Within PET-MAD-S 1.6 (machine-learned potential), tetragonal GaLaY₂N [P4/mmm, tetragonal] (remark: without LO-TO splitting) is found to have a highest zone-center phonon frequency of 360 cm⁻¹.
YPSe3S [P-1] was studied in r2SCAN+rVV10 (remark: without LO-TO splitting), where its highest zone-center phonon frequency equals 581 cm⁻¹.
Within r2SCAN+rVV10, tetragonal SnCuOS [P4/nmm, tetragonal] (remark: has imaginary modes; without LO-TO splitting) is found to have a highest zone-center phonon frequency of 604 cm⁻¹.
Within r²SCAN, monoclinic Al₂PdCuTa₂ [C2/m, monoclinic] (remark: without LO-TO splitting) is found to have a highest zone-center phonon frequency of 497 cm⁻¹.
Within PBEsol, tetragonal Bi₂LaO₄Br [P4/mmm, tetragonal] (+1.6% strain applied along the [100] axis) (remark: without LO-TO splitting) is found to have a highest zone-center phonon frequency of 495 cm⁻¹.
Within SevenNet-l3i5 (machine-learned potential), orthorhombic Pt₃HfSc₂ [Immm, orthorhombic] (remark: without LO-TO splitting) is found to have a highest zone-center phonon frequency of 188 cm⁻¹.
Within PBEsol, ScPdCuGe2 [I-4m2] (-1.2% biaxial strain in the (001) plane) (remark: without LO-TO splitting) is found to have a highest zone-center phonon frequency of 308 cm⁻¹.
Within r2SCAN+rVV10, hexagonal BiBaNa [P-62m, hexagonal] (remark: without LO-TO splitting) is found to have a highest zone-center phonon frequency of 173 cm⁻¹.
tetragonal BiBaF₆ [P4₂/mcm, tetragonal] was studied in r²SCAN (remark: has imaginary modes; without LO-TO splitting), where its highest zone-center phonon frequency equals 500 cm⁻¹.
Experimentally, HfO2 (P21/c) has a highest zone-centre phonon of 773 cm⁻¹ (Raman scattering). Within PBEsol, monoclinic HfO₂ (hafnium oxide) [C2/m, monoclinic] (remark: without LO-TO splitting) is found to have a highest zone-center phonon frequency of 779 cm⁻¹.
Within HSE06+D3, Zn2TeSe [R3m] (remark: without LO-TO splitting) is found to have a highest zone-center phonon frequency of 224 cm⁻¹.
In experiments on YVO4 (I41/amd), the highest zone-centre phonon is 891 cm⁻¹ (powder, FT-Raman). orthorhombic YVO₄ (yttrium orthovanadate) [Cmcm, orthorhombic] was studied in r²SCAN (remark: has imaginary modes; without LO-TO splitting), where its highest zone-center phonon frequency equals 942 cm⁻¹.
Within PET-MAD-S 1.6 (machine-learned potential), cubic AlLa₃O [Pm-3m, cubic] (under +3.38% shear between [110] and [001]) (remark: without LO-TO splitting) is found to have a highest zone-center phonon frequency of 323 cm⁻¹.
Within r²SCAN, monoclinic VCrMnSe₄ [Cm, monoclinic] (remark: without LO-TO splitting) is found to have a highest zone-center phonon frequency of 266 cm⁻¹.
orthorhombic GaZn₂MgSr [Imm2, orthorhombic] was studied in PET-OMAD-S (machine-learned potential) (remark: without LO-TO splitting), where its highest zone-center phonon frequency equals 241 cm⁻¹.
rhombohedral WTe₃Se₈ [R-3m, rhombohedral] (at p = 3 GPa) was studied in r2SCAN+rVV10 (remark: without LO-TO splitting), where its highest zone-center phonon frequency equals 224 cm⁻¹.